Computed values

CuHgO₂ in P2₁/c / r2SCAN / formation energy from the elements -0.5 eV atom⁻¹
chalcopyrite AgGaS₂ in I-42d / PBEsol / G_VRH 21.90 GPa / VRH-averaged elastic modulus E 59.69 GPa / C11 94.18 GPa / C12 65.12 GPa / C13 62.64 GPa; vs observed: shear modulus = 19 GPa, Young's modulus = 52 GPa, C11 = 87.9 GPa (tetragonal, single crystal, 298 K), C12 = 58.4 GPa (chalcopyrite, Brillouin scattering), C13 = 59.6 GPa (average of published measurements)
AuInSiSe₄ in C2/c / HSE06 / computed Eg^dir 2.19 eV
LiI in P63mc, +1.5% shear strain between [11-20] and [0001] / PET-OMat-S (machine-learned potential) / total energy per atom referenced to zero strain 0.108 meV per atom / τ_shear 0.073 GPa
TlSr₂CaCu₂O₇ in P4/mmm / r²SCAN+rVV10 / magnetic moment 0.0 μB/atom
Hf₄CN₃ in C2/m / optB86b-vdW / formation energy from the elements -1.8 eV atom⁻¹
TlSbSeS in F-43m / PBE / volumetric mass density 6.56 g/cm3 / decomposition energy ΔEd (compound minus competing phases) 29 meV per atom / energy of cohesion 2.91 eV atom⁻¹
AlTaO4 in P-4m2 / HSE06 / computed lowest direct bandgap 4.627 eV
Mn5Co3Si2 in I41md / r²SCAN+rVV10 / magnetic moment 0.0 μB/atom
ThNF in P-3m1 / HSE06 / computed Eg^dir 3.34 eV; vs observed: ThNF (R-3m): band gap = 3.0 eV (approximate experimental value)
CoCrO(PO₄) in C2/c / r²SCAN+U / volumetric mass density 4.26 g/cm3 / decomposition energy ΔEd (compound minus competing phases) 11 meV per atom
BaSrHfSnO₆ in F-43m / r2SCAN / electron effective mass m* 0.38 m₀